Crystal & Space group & System & Method & Remark & Result & expt. \\
\hline
CaFeO$_{2}$ & P-42$_{1}$m & - & r²SCAN+U & - & mean linear thermal expansion (100 K) 2.9 ppm/K; mean linear thermal expansion (200 K) 6.7 ppm/K; mean linear thermal expansion (300 K) 8.4 ppm/K; mean linear thermal expansion (400 K) 9.2 ppm/K; mean linear thermal expansion (500 K) 9.6 ppm/K; mean linear thermal expansion (700 K) 10.1 ppm/K & - \\
Pb2(SO4)F2 & C2/c & Dy on Pb's site & r²SCAN with HSE06 band edges & 4f levels left out & transition level above valence band (+1/-1) 4.04 eV; transition level below conduction band (+1/-1) 1.02 eV & - \\
a-Nb$_{0.76}$Ta$_{0.13}$W$_{0.11}$O$_{2.55}$ & - & - & r²SCAN+rVV10 & a learned potential made the glass; the cells have voids & harmonic heat capacity (500 K) 0.500 J/(g K); harmonic heat capacity (600 K) 0.519 J/(g K) & - \\
Mg$_{2}$CuAu$_{5}$ & Pbam & - & r2SCAN & - & interband ε2 (0.5 eV) 109; interband ε2 (0.75 eV) 40; interband ε2 (1 eV) 19; interband ε2 (1.25 eV) 10; interband ε2 (1.5 eV) 6.7; interband ε2 (2 eV) 7.8 & - \\
Ba2BSe4 & P21/m & - & r²SCAN+rVV10 & - & bulk modulus 31 GPa & - \\
PbPtTiO6 & P-31c & - & r2SCAN & - & volume 11.8 Å³/atom & - \\
Sc$_{2}$TaNbC$_{4}$ & P2/m & - & r2SCAN & - & elastic constant (C46) 14.2 GPa & - \\
Lu$_{2}$W$_{3}$O$_{12}$ (lutetium tungstate) & C2/c & - & r2SCAN & - & distance to the next valence band 0.00 eV & - \\
Cs$_{2}$NaTlAs$_{2}$ & Ibam & - & r²SCAN+rVV10 & - & mean electron mass 0.70 m_e & - \\
CsGdI$_{4}$ & Pbcm & - & PBEsol ΔSCF & - & Stokes shift of Ce³⁺ 0.21 eV & - \\
CaCr4(PO4)4 & P1 & - & r²SCAN+U & - & field gradient Vzz (Ca) 3.08 ×10²¹ V/m²; field gradient's asymmetry (Ca) 0.40; quadrupole coupling size (Ca) 3.04 MHz; highest NQR line (Ca) 0.640 MHz & - \\
RbCuZrSe$_{3}$ & Cmcm & - & rVV10 & - & lattice constant a 3.955 Å; lattice constant b 15.162 Å; lattice constant c 10.329 Å & a = 3.895 Å (single crystal, 293 K, single-crystal X-ray diffraction, on the paper's own axes) \\
TaCo$_{3}$Ga$_{2}$ & P-3m1 & - & PBEsol & - & resistivity at 300 K (a) 68 μΩ cm; resistivity at 300 K (c) 44 μΩ cm & - \\
Co$_{2}$NiRh & I-4m2 & - & r2SCAN & - & bulk modulus 220 GPa & - \\
SrSn$_{2}$Se$_{3}$ & - & (010) surface slab, ca. 11 Å thick, in the ordered crystal's own setting, outermost Se sites occupied by S & PBEsol & - & mean distance to the nearest neighbour 2.788 Å; height between the outermost atoms 8.976 Å; distance from a replaced site to the nearest atom of the rest of the film 2.720 Å & - \\
MgZn$_{3}$Te$_{4}$ & I-42m & n-type conduction & r²SCAN with spin–orbit coupling & - & Seebeck coefficient at 300 K (doping 1e+18 per cm³) -248 μV/K; Seebeck coefficient at 300 K (doping 1e+19 per cm³) -93 μV/K; Seebeck coefficient at 300 K (doping 1e+20 per cm³) -57 μV/K & - \\